Computed values

Ca2Zn3Se4Te [Imm2] by HSEsol+SOC -> computed band gap 1.77 eV
rhombohedral SrZr<sub>4</sub>P<sub>6</sub>O<sub>24</sub> [R-3] by HSE06 -> computed band gap 6.42 eV
GaAl3Sb2As2 [P-4m2] by HSE06 with spin-orbit coupling -> computed band gap 1.34 eV
trigonal Cd<sub>2</sub>SrSb<sub>2</sub> [P-3m1] by r2SCAN0 -> computed band gap 1.43 eV
trigonal ordered CdTe<sub>0.8</sub>Se<sub>0.2</sub> [P3m1] by DD-r2SCANH with spin-orbit coupling -> computed band gap 1.19 eV; vs experiment: CdTe0.8Se0.2 (alloy, F-43m): band gap 1.43 eV (photoluminescence)
monoclinic potassium bismuth double tungstate (KBiW<sub>2</sub>O<sub>8</sub>) [C2/c] by HSE06 -> computed band gap 3.87 eV
orthorhombic ZrBi<sub>2</sub>O<sub>5</sub> [Pnma] by HSE06 -> computed band gap 2.41 eV
monoclinic SnMn<sub>5</sub>O<sub>12</sub> [C2/m] by HSE06 -> computed band gap 3.02 eV
tetragonal tantalum monoarsenide (TaAs) [I4<sub>1</sub>md], -2% [100] uniaxial strain by HISS -> computed band gap 0.00 eV
hexagonal NiPdBa<sub>2</sub>Sb<sub>2</sub> [P-6m2] by HISS -> computed band gap 0.00 eV
layered lithium iron dioxide [R-3m] by r2SCAN+U -> computed band gap 1.84 eV
monoclinic AlCdCuSe<sub>3</sub> [Cm], in the CuCdAlS<sub>3</sub> lattice by HSE06 -> computed band gap 1.96 eV
monoclinic Au<sub>2</sub>Te<sub>2</sub>S [C2/m] by N12 -> computed band gap 0.00 eV
triclinic In<sub>2</sub>SiS<sub>3</sub> [P-1], 2D sheet, number of layers: 2 by rVV10 -> computed band gap 1.87 eV
trigonal MgScB [P-3m1] by r²SCAN -> computed band gap 0.00 eV
tetragonal RhCrTa<sub>2</sub> [P4/mmm] by r²SCAN -> computed band gap 0.00 eV